According to r2SCAN+rVV10, glassy TiO2-HfO2 (molar ratio 88:12) (remark: a learned potential made the glass; this method failed its lab check; its conductivities tend to be low) has a thermal conductivity (Allen-Feldman, 300 K) of 1.12 W/m·K and a thermal diffusivity coefficient at 300 K of 0.425 mm²/s.
According to r²SCAN, Cd2Nb2O7 (space group Fd-3m, cubic) has an E_form of -2.36 eV/atom.
At the rigid-ion Morse (force field) level, CaZrTi2O7 (space group C2, monoclinic) (remark: doubtful: it relaxed to a cell whose proportions differ from the given one's by over 8%; without LO-TO splitting) shows a top zone-centre optical mode of 898 1/cm.
At the AM05 level, N substituting for O (site 1 of 2) in Li2H4O2BrI (space group Pmm2) (1 in 8) shows a net μ_spin per cell of 0.999 μB and a maximum atom-resolved spin moment of 0.525 μB.
At the r2SCAN+U level, Ta2MoO6 (space group P-31m, trigonal) shows a shear elastic modulus of 93 GPa and an elastic modulus (E) of 241 GPa.
According to r²SCAN, double perovskite Sr2SmSbO6 (T/K = 300) has a κ_L along a of 2.9 W/m·K, a κ_L,b of 2.9 W/m·K and a c-axis lattice thermal conductivity of 2.8 W/m·K.
According to r2SCAN+rVV10, orthorhombic Ag2SeO4 (001) on top of trigonal TiS2 (0001) has a work of separation of 0.397 J/m2 and a shortest distance across the interface of 2.78 Å.
At the r²SCAN level, ScNb5Ru6 (space group P2/m, monoclinic) shows an interband ε_2 at 0.5 eV of 54, an interband ε_2 at 0.75 eV of 42, an interband ε_2 at 1 eV of 43, an interband ε_2 at 1.25 eV of 35, an interband ε_2 at 1.5 eV of 31 and an interband ε_2 at 2 eV of 28.
At the r2SCAN + spin-orbit coupling level, AsSe2 (space group C2/m) shows a SOC-induced valence-band spin splitting of 0.00 meV, a k-linear spin-splitting coefficient of the valence band of 0.00 eV Å, a spin-splitting energy ΔE (CB) of 0.00 meV and a spin-splitting parameter α of the conduction band of 0.00 eV Å.
At the r2SCAN+U and HSE06 level, Sr3Co2O4Cl2 (space group I4/mmm, tetragonal) shows a frequency of the highest polar LO mode of 593 1/cm.
At the r²SCAN level, Li3MoO4 (space group P-1) shows an E_form of -2.25 eV/atom.
As measured, RbCdBr3 (Pnma) has a formation enthalpy of -727 kJ/mol (by solution calorimetry). According to r2SCAN+rVV10, RbCdBr3 (space group Pnma, orthorhombic) has an E_form of -1.46 eV/atom.
At the r²SCAN level, V2Rh3Ir3 (space group Amm2) shows a free-carrier plasma frequency of 4.82 eV, a Fermi-surface rms average of v_F of 5.28 ×10⁵ m/s, a product of resistivity and mean free path of 11.6 ×10⁻¹⁶ Ω m², a minimum plasma frequency of 4.73 eV, a plasma frequency along the direction where it is highest of 4.98 eV and a best-axis ρλ of 10.2 ×10⁻¹⁶ Ω m².
At the PET-OMat-S (machine-learned potential) level, NbIrCuAl (space group P42/mmc) shows a K_0 of 188 GPa.
According to r2SCAN+rVV10, CsH (space group Pm-3m, cubic) has an electron effective mass of 0.54 m0.
According to vdW-DF3-opt2, the (100) CsAlH2 surface (space group Cmcm, orthorhombic) (t_film = 5.9 Å) has an E_vac − E_VBM of 1.94 eV.
According to HSE06 + spin-orbit coupling, conduction electrons in Hg2Cr2O8·H2O (space group C2/c, monoclinic) has a Seebeck coefficient S at T = 600 K and doping concentration 1e+18 cm⁻³ of -764 μV K⁻¹, a Seebeck coefficient S at T = 600 K and doping concentration 1e+19 cm⁻³ of -565 μV K⁻¹, a Seebeck coefficient S at T = 600 K and doping concentration 1e+20 cm⁻³ of -366 μV K⁻¹ and a Seebeck coefficient S at T = 600 K and doping concentration 1e+21 cm⁻³ of -166 μV K⁻¹.
According to r2SCAN+rVV10, AsS (space group Pbcn, orthorhombic) has a calculated electronic band gap of a single layer of 1.66 eV.
At the r²SCAN level, Fe47GaGe16 (space group I4/mmm, tetragonal) shows a shear elastic modulus of 72 GPa and an elastic modulus (E) of 188 GPa.
At the r2SCAN+rVV10 level, K5PaSe5 (space group C2/m) shows an E_form of -1.48 eV/atom.
According to r²SCAN, Sr3Pd4In4 (space group Immm, orthorhombic) (remark: metallic, and in good metals electrons carry most of the heat) has a B/G ratio of 3.15, a longitudinal sound velocity v_L of 3.62 km s⁻¹, a transverse acoustic velocity of 1.71 km s⁻¹, a v_m of 1.92 km s⁻¹, a Debye temperature (Θ_D) of 199 K and a lower limit of lattice thermal conductivity of 0.47 W/m·K.
At the Meep, on r2SCAN level, ThCr2Si2-type KNi2Se2 (space group I4/mmm, tetragonal) shows an extinction ratio of the wire grid at 248 nm of 25.6 dB and a wire-grid polarizer transmittance at 248 nm of 47 %.
According to r2SCAN+rVV10, La3In5S12 (space group Ia-3d, cubic) (T/K = 600) has a wavenumber below which vibrational modes carry 50% of the heat current of 28 1/cm and a wavenumber below which vibrational modes carry 90% of the heat current of 77 1/cm.
According to r²SCAN, Zr8GeSi7 (space group P-1, triclinic) has a shear elastic modulus of 95 GPa and an elastic modulus (E) of 235 GPa.